Calculated properties

r²SCAN+rVV10 predicts that MnK2S2 [No. 72] has an elastic constant (C11) of 42.9 GPa, an elastic constant (C12) of 25.8 GPa, an elastic constant (C13) of 20.0 GPa, an elastic constant (C22) of 54.0 GPa, an elastic constant (C23) of 11.6 GPa and an elastic constant (C33) of 62.4 GPa. r2SCAN gives ZnNiTi [No. 63] a colour CIELAB (L*) of 79, a colour CIELAB (a*) of 2, a colour CIELAB (b*) of 2 and a colour CIELAB (C*) of 3. r²SCAN with HSE06 band edges predicts that chlorine replacing oxygen (ClO) in SrBa5O6 [No. 12] (8j site at (0.24, 0.34, 0.74)) (remark: further charges may be stable) has a transition level above valence band (+1/0) of 3.48 eV and a transition level below conduction band (+1/0) of 0.00 eV. r²SCAN+U predicts that MnZn2SrF8 [No. 82] has a Curie Weiss temperature of -0.45 K. r2SCAN predicts that AuMn3N [No. 221] has a vibrational free energy (50 K) of 47 meV/atom, a vibrational free energy (100 K) of 44 meV/atom, a vibrational free energy (200 K) of 30 meV/atom, a vibrational free energy (298 K) of 6 meV/atom, a vibrational free energy (600 K) of -106 meV/atom and a vibrational free energy (1000 K) of -312 meV/atom. r²SCAN+DMFT at 600 K with a fixed double counting predicts that GaFe3Si2 [No. 123] (double counting: fixed, bands: r2scan, kelvin: 600) has a resistivity's change with a tenth of the assumed scattering rate of 86 %. r2SCAN predicts that Mg3Zn13 [Amm2] has an electrons per atom (filled shells, Zn 3d) of 10 and a band centre from the Fermi level (filled shells, Zn 3d) of -7.79 eV. r2SCAN predicts that ordered Ba0.5Sr0.5PdAl2 [No. 38] has a nearest neighbours (Pd–Al) of 2.55 Å, a nearest neighbours (Ba–Pd) of 3.15 Å and a nearest neighbours (Sr–Pd) of 3.15 Å. When C22F14 (P21/c) is measured, the optical gap is 1.78 eV (film, spectroscopic ellipsometry). HSE06+D3 predicts that C22F14 [No. 12] has a computed least direct gap of 3.11 eV, a density of 1.90 g/cm³ and an energy above competing phases of 426 meV/atom. r2SCAN predicts that Pt2Mg2Ca [No. 127] has a mean Bader basin volume (Ca) of 13.6 Å³, a mean Bader basin volume (Mg) of 5.7 Å³ and a mean Bader basin volume (Pt) of 32.9 Å³. r2SCAN predicts that LiTiTe2 [P-3m1] has a site moments (Ti) of 0.93 μB and a site moments (Te) of -0.06 μB. r²SCAN and r²SCAN+rVV10 gives C7H3N2NaO6 [No. 152] (remark: signs depend on the cell's orientation) an ions' part of the Pockels coefficient (r11) of -0.08 pm/V and an ions' part of the Pockels coefficient (r41) of -0.28 pm/V.